r²SCAN run on Ga4NAs2Sb (space group I-4) finished: unit-cell parameter a = 5.513 Å, lattice constant c = 10.84 Å, density ρ = 5.690 g cm⁻³, mean nearest-neighbour (NN) spacing = 2.203 Å
r²SCAN+rVV10 run on Ba7Al4Sb9 (space group Pmmn), (010) surface, Ba termination above Sb and Ba2AlSb2 finished: E_vac − EF = 2.74 eV
HSEsol run on In6S7 (space group P21/m) finished: calculated Eg^dir = 0.67 eV [observed: band gap = 0.75 eV (intrinsic dark conductivity)]
HSE06 run on Ga2AsP(112) [zincblende (110)] covered by cubic ZnS(110), lattice match 2 (remark: not checked against measurements) finished: Ev(ZnS) - Ev(Ga2AsP) = -1.40 eV, Ec(ZnS) - Ec(Ga2AsP) = 0.24 eV
HSE06 with spin–orbit coupling run on AgInSeS (space group Cc), electron carriers finished: Seebeck coefficient at 600 K and a carrier concentration of 1e+18 cm⁻³ = -331 uV/K, Seebeck coefficient at 600 K and a carrier concentration of 1e+19 cm⁻³ = -153 uV/K, Seebeck coefficient at 600 K and a carrier concentration of 1e+20 cm⁻³ = -48 uV/K
r²SCAN run on AuCrS2 (space group R-3m), (01-12) surface, S termination above AuCr finished: calculated band gap at the surface = 1.18 eV
r²SCAN with the gap of HSE06, with independent particles run on CsTi2SbO6 (space group R3), gap: HSE06 finished: absorber thickness for OD = 3 at λ = 193 nm = 87 nm, thin-film refractive index (n) at λ = 193 nm = 2.31, imaginary part of the film's refractive index at 193 nm = 1.19
r²SCAN run on RaLaZnAmO5 (space group Fmmm) finished: n(Am 6d) per atom summed over filled states = 1.2, VBM-referenced center of mass of the occupied Am 6d partial DOS = -3.73 eV, n(Am 5f) per atom summed over filled states = 6.2, VBM-referenced center of mass of the occupied Am 5f partial DOS = -0.77 eV, n(O 2p) per atom summed over filled states = 5.0, VBM-referenced center of mass of the occupied O 2p partial DOS = -3.12 eV
r²SCAN run on CaAg2SiS4 (space group I222) finished: Vzz at the Ag nucleus = 13.9 ×10²¹ V/m², EFG asymmetry parameter η at the Ag site = 0.66, Vzz at the Ca nucleus = -3.12 ×10²¹ V/m², EFG asymmetry parameter η at the Ca site = 0.05, unsigned quadrupole coupling constant (QCC) of Ca = 3.07 MHz, position of the highest-frequency peak in the calcium NQR spectrum = 0.659 MHz
r²SCAN run on BaTl3 (space group Cmcm) finished: L* = 84, a* value = 1, b* = 4, C*ab = 4
DD-RSH-CAM run on LiGaW2O8 (space group P2/c), N on O's site, site 4g at 0.39 0.12 0.91 finished: (3+/2+) level relative to the valence band maximum = 2.05 eV, (3+/2+) level's depth below the conduction band minimum = 3.85 eV, (0/1-) level relative to the valence band maximum = 2.86 eV, (0/1-) level's depth below the conduction band minimum = 3.04 eV
the study of a defect in HSE06 (with r²SCAN+rVV10's lattice and size correction) run on C6H4O4N2·H2O (space group P-1), F atom occupying an O lattice site (F_O) finished: HSE06 trap depth of the deepest defect level, relative to the nearest band edge = 1.04 eV, dopant donor level below the CBM (HSE06) = 1.04 eV
HSE06 with spin–orbit coupling run on Na2PdSe2 (space group Cmc21), electrons finished: Seebeck coefficient at 900 K and a carrier concentration of 1e+18 cm⁻³ = -697 uV/K, Seebeck coefficient at 900 K and a carrier concentration of 1e+19 cm⁻³ = -499 uV/K, Seebeck coefficient at 900 K and a carrier concentration of 1e+20 cm⁻³ = -303 uV/K, Seebeck coefficient at 900 K and a carrier concentration of 1e+21 cm⁻³ = -127 uV/K
r²SCAN run on Pt5Pd4 (space group Immm), (001) surface, 17.5 Å thick layer finished: E_surf = 1.95 J/m2
r²SCAN+rVV10 with HSE06 band edges run on Zn2Sn2As3P (space group C2), Sb atom occupying a Sn lattice site (Sb_Sn) finished: unpaired electron count at charge +1 = 0.00, unpaired electron count at charge 0 = 1
r²SCAN run on CeNiIn2 (space group Cmcm) finished: calculated band-gap energy = 0.00 eV